Simulation summary

crystal; space group; system; functional; remark; result; measured
SiO₂ (silicon(IV) oxide); C222₁, No. 20; -; PET-MAD-S 1.6 (machine-learned potential); -; cell volume per atom 14.8 Å^3/atom; volume = 15.08 Å³/atom (diffraction)
TaSi₂C₃; Imm2, No. 44; -; DFT-HSE06; -; ΔEf 0.07 eV/atom; -
ZrOSe; P4/nmm, No. 129; -; DFT-r2SCAN; -; "electric field gradient Vzz at Zr 2.32 ×10²¹ V/m²; asymmetry parameter η of the Zr EFG tensor 0.00; magnitude of e²qQ/h at the Zr site 9.88 MHz; maximum zirconium nuclear quadrupole resonance (NQR) frequency 2.96 MHz; electric field gradient Vzz at O 1.64 ×10²¹ V/m²; asymmetry parameter η of the O EFG tensor 0.00"; -
ordered ZnS₀.₅Te₀.₅; R3m, No. 160; under +1.8% shear between [0001] and [11̄00]; DFT-HSE06; -; "⟨dNN⟩ 2.447 Å; shortest S–neighbor distance in the first coordination shell 2.338 Å; first-shell S bond distance (max.) 2.461 Å"; -
wurtzite AlP; P63mc; electrons; HSE06+SOC; -; (PF/τ)_max (300 K, abs(S) ≥ 100 μV/K) 23 ×10¹⁰ W/(m K² s); -
W₂MoSi₅C₈; R3m, No. 160; N substitutional on C (N_C) (site 7 of 8), 12.5% N doping; DFT-r2SCAN; -; electronic DOS in a window of about ±0.4 eV centered on the Fermi energy 0.370 states/eV per atom; -
KTaO3/LaScO3 on SrHfO3(001); -; -; a dielectric-dependent hybrid+SOC; this method failed a lab check: barrier for electrons; barrier height for electrons going from KTaO₃ to LaScO₃ 2.437 eV; -
AgIrS2; R-3m; elements: metals; r²SCAN+rVV10; -; formation energy E_f of the most favorable swap defect between two different elements 3.68 eV; -